beta-UO3 (P21): theory against experiment

Band gap: calculated: PBE0 4.14 eV; r²SCANh 2.75 eV; PBE+D3 1.47 eV; GGA-PBE 1.51 eV; HSE06, corrected for spin-orbit coupling 2.93 eV; GGA-PBEsol 1.50 eV; rev-vdW-DF2 1.43 eV; rVV10 1.41 eV; r²SCAN 1.72 eV; optB88-vdW 1.41 eV; HSE 3.36 eV; vdW-DF3-opt2 1.43 eV; r²SCAN0 4.35 eV; B3LYP 3.54 eV | expt.: 2.17 eV (experimental value quoted from Idriss)
Formation energy: calculated: HSE06, corrected for spin-orbit coupling -3.246 eV/atom; GGA-PBE -2.972 eV/atom; optB88-vdW -3.177 eV/atom; PBE0 -3.25 eV/atom; GGA-PBEsol -2.96 eV/atom; optB86b-vdW -3.063 eV/atom; r²SCAN -3.186 eV/atom; vdW-DF3-opt2 -3.08 eV/atom; r²SCANh -3.252 eV/atom; HSE -3.211 eV/atom; LAK -3.291 eV/atom; MS2 -2.896 eV/atom; r²SCAN, corrected for spin-orbit coupling -3.201 eV/atom; r²SCAN+D4 -3.182 eV/atom | expt.: -1220.3 kJ/mol, or -3.1619 eV/atom (formation enthalpy, β, 298.15 K, solution calorimetry); -1220 kJ/mol, or -3.161 eV/atom (formation enthalpy, β); -1225 kJ/mol, or -3.174 eV/atom (formation enthalpy, β, 298 K); -292.6 kcal/mol, or -3.172 eV/atom (formation enthalpy, β, 298 K, solution calorimetry)